formula & symmetry & case & measured & theory & remark & theoretical energy gap [eV] \\
\hline
CaSO4·2H2O gypsum & - & - & - & hybrid DFT (HSE06) & - & 7.57 \\
InSnSe & P-3m1 & - & - & hybrid DFT (HSE06) & - & 0.00 \\
La2Pd2PSbO2 & P4mm & - & - & DFT-PBEsol & - & 0.00 \\
RbY2InSe4 & P-6m2 & - & - & hybrid DFT (HSE06) & - & 1.94 \\
BaLaNO & R3m & +1% (10-10) biaxial strain & - & mBJ & - & 1.98 \\
LiNiAmF6 & P-31c & - & - & hybrid DFT (HSE06) & - & 3.64 \\
Ba3Fe2SnO9 & P-3m1 & - & - & hybrid DFT (HSE06) & - & 0.00 \\
PbGe2Br6 & C2/m & - & - & hybrid DFT (HSE06) & - & 2.99 \\
hexagonal perovskite RbMgH3 & - & - & - & hybrid DFT (HSE06) & - & 3.64 \\
C4H9NO4Se & Pc & at 3 GPa & - & HSE06+D3 & - & 5.01 \\
monoclinic WO3 & P21/c & -1% [100] uniaxial strain & unstrained WO3 (P21/c): band gap = 2.7 eV (indirect) & DFT (r2SCAN) & doubtful: the cells may differ in a second way, such as a distortion that only some of them made, so their differences needn't come from the stated change & 1.93 \\
Ag6AsPS8 & Pm & -2.4% [100] uniaxial strain & - & DFT (r2SCAN) & - & 1.15 \\
Sr2MgP2 & Cmc21 & - & - & hybrid DFT (HSE06) & - & 1.97 \\
BaS3 & P-421m & - & BaS3 (P-421m): band gap = 2.51 eV (nanostructure, diffuse reflectance) & hybrid DFT (HSE06) & - & 2.47 \\
NbBrCl & P3m1 & - & - & rVV10 & doubtful: the cells may be in different spin or electronic states, so their differences needn't come from the stated change & 0.00 \\
MnTe & P63mc & lattice parameters set to CdTe values & MnTe (P63mc): band gap = 2.4 eV (film, UV-Vis absorption) & DFT (r2SCAN) & - & 1.16 \\
AgScSi2O6 & C2/c & - & - & hybrid DFT (HSE06) & - & 4.72 \\
Fr2TlAsCl6 & Fm-3m & - & - & hybrid DFT (HSE06) & - & 1.91 \\
C7H14ClN10O6Sm & P-1 & - & - & hybrid DFT (HSE06) & 4f levels left out & 5.34 \\
Pa2N3Cl & C2/m & - & - & hybrid DFT (HSE06) & - & 3.17 \\
ordered Cd0.5Hg0.5S & P4/mmm & - & - & hybrid DFT (HSE06) & - & 0.00 \\
AgAlCr4Se8 & F-43m & - & - & DFT (r2SCAN) & - & 0.93 \\
LaY2LuO6 & P3m1 & -0.5% (0001) biaxial strain & - & hybrid DFT (HSE06) & - & 5.54 \\
C16H21NOTi & P-1 & - & - & hybrid DFT (HSE06) & - & 3.54 \\